First-principles data

Br$_{4}$HK$_{5}$ in I4/mmm / r2SCAN+rVV10 / volume per atom: 33 Å³ per atom
As$_{3}$B$_{4}$P in P-4m2 / HSE / volume per atom: 13 Å³ per atom
AsGa$_{4}$N$_{3}$ in P3m1, (10-10) in-plane biaxial strain of +1.5% / r²SCAN / volume per atom: 14 Å³ per atom
Au$_{2}$Rh$_{7}$ in P-31m / SevenNet-l3i5 (machine-learned potential) / volume per atom: 15 Å³ per atom
Cl$_{2}$OTe in Pca2$_{1}$ / r2SCAN+D3(BJ) (remark: doubtful: it relaxed to a cell whose proportions differ from the given one's by over 8%) / volume per atom: 23 Å³ per atom
CuAl8 in I4/mmm, +1% biaxial strain in the (001) plane / GGA-PBEsol / volume per atom: 16 Å³ per atom
Sr2PtAs3 in Fmmm / r2SCAN+rVV10 / volume per atom: 24 Å³ per atom
GeIrSc$_{2}$ in P2$_{1}$/m / r²SCAN / volume per atom: 18 Å³ per atom
Li$_{6}$NbO$_{8}$Ta in Pm / SevenNet-l3i5 (machine-learned potential) / volume per atom: 12 Å³ per atom
Co5NiAl6 in Immm / HISS (remark: doubtful) / volume per atom: 12 Å³ per atom
P$_{3}$SSc$_{8}$Te$_{3}$ in R-3m / r²SCAN / volume per atom: 22 Å³ per atom
BaMgSe$_{4}$Zr in P4/nbm, (001) in-plane biaxial strain of +2.4% / GGA-PBEsol / volume per atom: 32 Å³ per atom
Te$_{3}$V in Cmcm / r2SCAN+rVV10 / volume per atom: 25 Å³ per atom
NdNiRuGe2 in P4/nmm / r²SCAN / volume per atom: 17 Å³ per atom
Ag$_{4}$Ca$_{5}$ in P2$_{1}$/c / r²SCAN / volume per atom: 28 Å³ per atom
Mg$_{2}$Ni$_{3}$Si in R-3m / r²SCAN / volume per atom: 13 Å³ per atom
Ag$_{2}$GaO$_{4}$Sb in P-3m1 / r²SCAN / volume per atom: 14 Å³ per atom
Rh$_{9}$Sn$_{2}$Ta in P4/mmm / r²SCAN / volume per atom: 15 Å³ per atom
Ag$_{2}$Cu$_{2}$Rh$_{3}$ in Amm2 / PET-OMat-S (machine-learned potential) / volume per atom: 15 Å³ per atom
Mn$_{2}$Sb$_{3}$ in R-3c / PET-OMat-S (machine-learned potential) / volume per atom: 21 Å³ per atom
coulsellite (AlCaF$_{14}$Mg$_{3}$Na$_{3}$) / r²SCAN / volume per atom: 12 Å³ per atom [measured: volume 11.84 Å³/atom (diffraction)]
HfNi$_{4}$S$_{4}$ in I-42m, (110) in-plane biaxial strain of +0.5% / HSE / volume per atom: 16 Å³ per atom
IrMgSc$_{2}$ in Fm-3m / GGA-PBEsol / volume per atom: 18 Å³ per atom
Cd$_{3}$LaMg$_{2}$ in Amm2 / PET-OMat-S (machine-learned potential) / volume per atom: 25 Å³ per atom
IrRh$_{3}$ in Pm-3m, under uniaxial strain of +1.5% in the [001] direction / GAM / volume per atom: 14 Å³ per atom
Y2PdCuAl4 in Amm2 / GGA-PBEsol / volume per atom: 18 Å³ per atom
Br$_{4}$Cl$_{2}$In$_{2}$Pd in I4/mmm, under uniaxial strain of -1% in the [001] direction / DFT-LDA / volume per atom: 25 Å³ per atom
Ga$_{3}$GeMn$_{6}$Rh$_{6}$ in R-3m / r²SCAN / volume per atom: 14 Å³ per atom
CaPdIn4 in Cmcm / r2SCAN+rVV10 / volume per atom: 23 Å³ per atom
SrCa2Ni in Cmcm / r2SCAN+rVV10 / volume per atom: 32 Å³ per atom
Y2RuNiZn in Imm2, +1% biaxial strain in the (001) plane / r2SCAN+rVV10 / volume per atom: 19 Å³ per atom
NbAgNi4 in F-43m / GGA-PBEsol / volume per atom: 12 Å³ per atom